DFT results

1. shandite-type Ni₃Sn₂S₂: DFT-PBEsol phonon contribution to the basal-plane electrical resistivity at 300 K 34.61 μΩ cm, phonon-limited resistivity along the c axis at 300 K 80.20 μΩ cm, electron-phonon coupling constant λ 0.399, electronic mean free path at T = 300 K 5.840 nm; vs experimental value: resistivity 40 μΩ cm (polycrystal, 98% dense, 300 K, Linseis LSR3-800)
2. hcp Re [P63/mmc], at 2.5 GPa: DFT-r2SCAN phonon contribution to the basal-plane electrical resistivity at 300 K 16.80 μΩ cm, phonon-limited resistivity along the c axis at 300 K 12.03 μΩ cm, electron-phonon coupling constant λ 0.861, electronic mean free path at T = 300 K 4.971 nm; vs experimental value: Re (P63/mmc) at ambient pressure: electron–phonon coupling constant 0.46 (by McMillan's formula); Re (hcp, P63/mmc) at ambient pressure: resistivity 21.02 μΩ cm (single crystal, in the basal plane, 300 K), resistivity 17.63 μΩ cm (single crystal, along c, 300 K)